r2SCAN0 run on cotunnite-type PbBr2 [Pnma], on the r2SCAN+rVV10 structure finished: computed band gap = 5.0 eV; vs measured: optical gap 3.93 eV (8 K, two-photon excitation spectroscopy)
HSE06 run on Ba2Ag4Sn3Ge [P-4m2] finished: computed band gap = 0.0 eV
HISS run on C2N2S2Se [Pnma], +2.4% biaxial strain in the (001) plane finished: computed band gap = 3.7 eV
HSE06+D3 run on BeSe [P-3m1] finished: computed band gap = 3.8 eV; vs measured: BeSe (adamantine, F-43m): band gap 4.3 eV (300 K)
HSE06 run on EuRhIrSi2 [I-4m2] finished: computed band gap = 0.0 eV
MS1 run on YTiPdCu [F-43m] finished: computed band gap = 0.0 eV
r²SCAN run on Sc4Ti3O12 [P-1] finished: computed band gap = 3.3 eV
HSE06 run on NiPt3 [Cmmm] finished: computed band gap = 0.0 eV
revPBE run on rhombohedral LiNbO3 [R3c] finished: computed band gap = 3.6 eV; vs measured: optical gap 3.78 eV (single crystal, indirect, non-reduced crystal, optical absorption)
HSE06 run on Ti3Te4 [C2/m] finished: computed band gap = 0.0 eV
HSE06 run on Ta2TiSi3C6 [P3m1], +2.4% shear strain between [0001] and [11-20] finished: computed band gap = 0.0 eV
PBEsol run on Cs2ThIBr5 [Cm] finished: computed band gap = 3.7 eV
HSE06 run on Hf2TiZr6Ag3 [Cmmm], +3% biaxial strain in the (001) plane finished: computed band gap = 0.0 eV
HSE06 run on KSc(CO3)2 [R-3] finished: computed band gap = 5.8 eV
PBEsol run on (001)-oriented GaP surface [P4_2/mnm], 5.8 Å film finished: computed band gap = 0.5 eV; vs measured: bulk GaP (phase not stated): band gap 2.26 eV (indirect, approximate)
HSE06 run on RbCmSe4 [P4/nbm] finished: computed band gap = 1.4 eV